Computed values

Compound  Space group  Case  observed  Method  Remark  net magnetization [Bohr magnetons per atom]
VTe5  No. 63  -  -  BEEF-vdW  -  0.17
delafossite CuCrO2  -  -  -  B3LYP  in its own antiferromagnetic order  0.00
CrMnIr2  No. 123  -  -  r2SCAN meta-GGA  -  0.11
Ca3ErO4  No. 221  -  -  r2SCAN meta-GGA  4f moments left out  0.00
Ir2AgP2Cl  P4/nmm  -  -  r2SCAN meta-GGA  -  0.00
FePd2Cu  No. 139  -  -  r2SCAN meta-GGA  -  0.99
Ni2In-type MnPtGa  -  -  net moment = 1.1 μB/atom (saturated by a field of about 0.5 T along c, from 2 to 50 K, by magnetometry, on a single crystal)  r2SCAN meta-GGA  -  1.36
KZr3N4  R-3m  -  -  r2SCAN meta-GGA  -  0.00
AgCu4F8  No. 12  -  -  r2SCAN meta-GGA  -  0.23
Lu3Co11B4  P6/mmm  -  -  r2SCAN meta-GGA  -  0.59
AlV3O9  No. 15  -  -  r2SCAN meta-GGA  -  0.00
half-Heusler NiMnSb  F-43m  -  saturation moment per atom = 1.34 μB (polycrystal, 5 K, SQUID magnetometry)  DFT (PBEsol)  -  1.33
Cr5Ni5Rh2  No. 12  -  -  r2SCAN meta-GGA  -  0.00
MnSi2O6  P-1  -  -  r²SCAN+U+rVV10  -  0.00
orthorhombic Pt3Si  -  -  -  r2SCAN meta-GGA  -  0.00
AcCuO3  No. 221  -  -  r2SCAN meta-GGA  -  0.00
SrCaHf2O6  No. 146  -  -  r²SCAN+rVV10  -  0.00
Cr3S4-type FeTi2S4  C2/m  -  -  r2SCAN meta-GGA  -  0.31
Cs4NaCr3Br12  No. 229  -  -  r²SCAN+U+rVV10  -  0.55
TmMg3  No. 221  lattice parameters set to TmIn3 values  -  DFT-LDA  -  0.31
Sc12Ni5Zn  No. 71  -  -  r2SCAN meta-GGA  -  0.00
Zr5Al3C2  No. 59  -  -  r2SCAN meta-GGA  -  0.00
K4CaNp3O12  No. 229  -  -  r2SCAN meta-GGA  -  0.00
Ir2HfGa  Fm-3m  -  -  DFT (PBEsol)  the magnetic order is undecided  0.07